First-principles data

NaTl(BF4)2 (P-3)
functional: r2SCAN
calculated band gap: 6.75 eV

Li2CaO2 (Pnma)
functional: DD-r²SCANH
calculated band gap: 7.64 eV

Pt2Ge2TeSe (P21), 4 + 4 superlattice
functional: r²SCAN0
calculated band gap: 1.64 eV

SrBO3 (P1), lattice parameters set to BaBO3 values
functional: HSE06
calculated band gap: 5.23 eV

L12 FeCu3
functional: HSE06
remark: not the ground state
calculated band gap: 0.00 eV

CoPtGa2Te6 (P2/m)
functional: r²SCAN+rVV10
calculated band gap: 0.00 eV

ScPtBi (F-43m)
functional: HSE06
calculated band gap: 0.00 eV

Ni3In2Sn (R32)
functional: BEEF-vdW
calculated band gap: 0.00 eV

Pt2Mo-type VNi2 (Immm), +3.6% biaxial strain in the (001) plane, other dimensions held
functional: HSE06
calculated band gap: 0.00 eV

Bi2In7Se12 (R-3m), spin-restricted
functional: r²SCAN+rVV10
calculated band gap: 0.00 eV

AuO (C2/c)
functional: HSE06
calculated band gap: 0.11 eV

Mg2CoSe3 (Imm2)
functional: r²SCAN+rVV10
calculated band gap: 1.68 eV

Y2BiO2 (I4/mmm), under uniaxial strain of +4.5% in the [100] direction, other dimensions fixed
functional: HSE06
calculated band gap: 0.00 eV
expt.: unstrained Y2BiO2 (I4/mmm): band gap 0 eV (a metal, no gap)

LiNa2BiCl6 (R3)
functional: HSE06
calculated band gap: 5.03 eV

YIr2In (P63/mmc), +4.5% uniaxial deformation along [1-100]
functional: MS-B86bl
calculated band gap: 0.00 eV

Ba3SiO5 (I4/mcm)
functional: HSE06
calculated band gap: 5.01 eV

ordered Cs0.5K0.5ZnP (P-3m1)
functional: HSEsol
calculated band gap: 1.23 eV

MgBe3Te4 (I-42m)
functional: an optimally tuned hybrid with spin-orbit coupling
calculated band gap: 2.95 eV

MgxZn1−xV2O6 (x = 0.357) (C2/m), chemically disordered alloy
functional: HSE06
calculated band gap: 3.92 eV

h-gallium telluride, pressurized to 8 GPa
functional: HSE06+D3(BJ)
remark: doubtful
calculated band gap: 0.23 eV
expt.: GaTe (P63/mmc): smallest direct gap 1.45 eV (film, optical transmission)

SnS0.75Te0.25 (Pnma), random alloy
functional: HSE06
calculated band gap: 1.20 eV

PtF4 (P2/c)
functional: r²SCAN+rVV10
calculated band gap: 1.89 eV

In3Ga2P2Sb3 (C2)
functional: HSE06
calculated band gap: 0.81 eV

Ba2ZnS3 (Pnma), (001) biaxial strain, ε = +1.6%
functional: GW (G0W0@r²SCAN)
calculated band gap: 3.24 eV
expt.: unstrained Ba2ZnS3 (Pnma): band gap 3.18 eV (powder, optical absorption spectrum)

AgAlO2 (I-42d)
functional: HSE06
calculated band gap: 2.32 eV
expt.: AgAlO2 (orthorhombic β, Pna21): band gap 2.95 eV

tellurium (Pm-3m), pressurized to 1.5 GPa
functional: GW (G0W0@PBEsol)
calculated band gap: 0.00 eV
expt.: Te (P3121) at ambient pressure: band gap 0.32 eV (300 K, direct)

Lu3BC3 (Cmcm)
functional: HSE06
calculated band gap: 0.00 eV

Ba3V(BO3)3 (R-3)
functional: HSE06
calculated band gap: 3.14 eV

BaV2O5(SeO3) (Pnma)
functional: r²SCAN+rVV10
calculated band gap: 2.13 eV
expt.: band gap 2.13 eV (powder, UV-vis diffuse reflectance)

OsO4 (C2/c), at 1.5 GPa
functional: rev-vdW-DF2
remark: doubtful: two programs disagree under rev-vdW-DF2
calculated band gap: 2.98 eV

K2Np2HfSe6 (C2/m)
functional: HSE06
calculated band gap: 1.20 eV

La3LuBiSb3 (Amm2)
functional: HSE06
calculated band gap: 0.00 eV